{"compound": "FeCl₂", "system": "2D sheet, bilayer, one layer rotated by 180°, Cl directly above Cl", "method": "HSEsol", "remark": "doubtful: the run may have ended in a false, metastable or unconverged electronic or spin state", "largest on-site spin moment [μB]": 3.658}
{"compound": "monoclinic KFeSe₂", "space_group": "C2/c, #15", "method": "TASK", "largest on-site spin moment [μB]": 3.570, "experiment": "ordered moment 3 μB (powder, for Fe, neutron diffraction)"}
{"compound": "tetragonal Be₂Pr₂GeO₇", "space_group": "P4̄2₁m, #113", "method": "HSE06", "remark": "not the ground state", "largest on-site spin moment [μB]": 1.900}
{"compound": "GdTaO4", "space_group": "P2/c", "method": "HSE06", "largest on-site spin moment [μB]": 6.843}
{"compound": "trigonal LiRuF₆", "space_group": "P312, #149", "system": "(0001) in-plane biaxial strain of -1.2%", "method": "r2SCAN", "largest on-site spin moment [μB]": 1.831, "strain-induced change in total energy [meV per atom]": 0.753, "avg. in-plane stress (+ = tension) [GPa]": -0.877}
{"compound": "monoclinic BaAgCrTe₃", "space_group": "P2₁/m, #11", "system": "(010) slab, 8.5 Å thin film", "method": "WC", "largest on-site spin moment [μB]": 3.395}
{"compound": "tetragonal Sr₂LuRuO₆", "space_group": "P4/mmm, #123", "method": "HSE06", "remark": "not the ground state", "largest on-site spin moment [μB]": 2.022, "experiment": "Sr2LuRuO6 (P21/c): ordered moment 2.1 μB (powder, for Ru, neutron diffraction)"}
{"compound": "TiO₂(B)", "space_group": "C2/m, #12", "system": "substitutional As impurity at the O site (As_{O}) (site 2 of 4), on 1 of 24 sublattice sites", "method": "r2SCAN", "remark": "doubtful: this method may have relaxed the cell to another structure than the given one", "largest on-site spin moment [μB]": 0.295}
{"compound": "MnZnSe2", "space_group": "P-4m2", "method": "HSEsol", "remark": "not the ground state", "largest on-site spin moment [μB]": 4.518}
{"compound": "monoclinic NaNiO₂", "space_group": "P2₁/c, #14", "system": "[100]–[010] shear strain: +4.5%", "method": "r²SCAN+rVV10", "largest on-site spin moment [μB]": 0.863, "strain-induced change in total energy [meV per atom]": 4.017, "σ_shear [GPa]": 2.950, "experiment": "unstrained NaNiO2 (monoclinic Jahn-Teller distorted layered structure, C2/m): ordered moment 1 μB (powder, for Ni, neutron diffraction)"}
{"compound": "monoclinic ordered Cu₂NiSi₀.₅Ge₀.₅O₅", "space_group": "Cm, #8", "system": "under uniaxial strain of +2.25% in the [001] direction, other dimensions fixed", "method": "HSE06", "largest on-site spin moment [μB]": 1.739}
{"compound": "monoclinic MgMn₃SeSTe₂", "space_group": "Cm, #8", "method": "HSE06", "largest on-site spin moment [μB]": 4.542}
{"compound": "trigonal Na₂MoF₆", "space_group": "P3̄1m, #162", "method": "HSE06", "largest on-site spin moment [μB]": 1.747}
{"compound": "rhombohedral In₂CrAlO₆", "space_group": "R3, #146", "method": "r²SCAN+SOC", "largest on-site spin moment [μB]": 2.841, "maximum absolute site-resolved orbital moment m_orb [μB]": 0.025}
{"compound": "CdCl2-type CoCl2", "space_group": "R-3m", "system": "sheet, 3 layers", "method": "r²SCAN+rVV10", "largest on-site spin moment [μB]": 2.625}
{"compound": "tetragonal KMnF₃", "space_group": "I4/mcm, #140", "system": "uniaxial [001] strain of -3%", "method": "HSE06", "remark": "not the ground state", "largest on-site spin moment [μB]": 4.648, "experiment": "unstrained KMnF3 (Pnma): ordered moment 4.8 μB (for Mn, 10 K, neutron powder diffraction)"}
{"compound": "orthorhombic CaV₂O₅", "space_group": "Pmmn, #59", "method": "r2SCAN", "remark": "not the ground state", "largest on-site spin moment [μB]": 1.005}
{"compound": "orthorhombic Ni₂PdO₄", "space_group": "Cmmm, #65", "method": "LDA", "largest on-site spin moment [μB]": 1.193}
{"compound": "BaMnAs2O8", "space_group": "C2/m", "method": "HSE06", "remark": "not the ground state", "largest on-site spin moment [μB]": 2.700}
{"compound": "infinite-layer CaCuO₂", "system": "substitutional Co impurity at the Cu site (Co_{Cu}), on 1 of 8 sublattice sites", "method": "r2SCAN", "largest on-site spin moment [μB]": 2.095}
{"compound": "monoclinic Li₂MnTeO₆", "space_group": "C2, #5", "system": "(100) slab, 7.1 Å thin film", "method": "r2SCAN", "largest on-site spin moment [μB]": 2.602}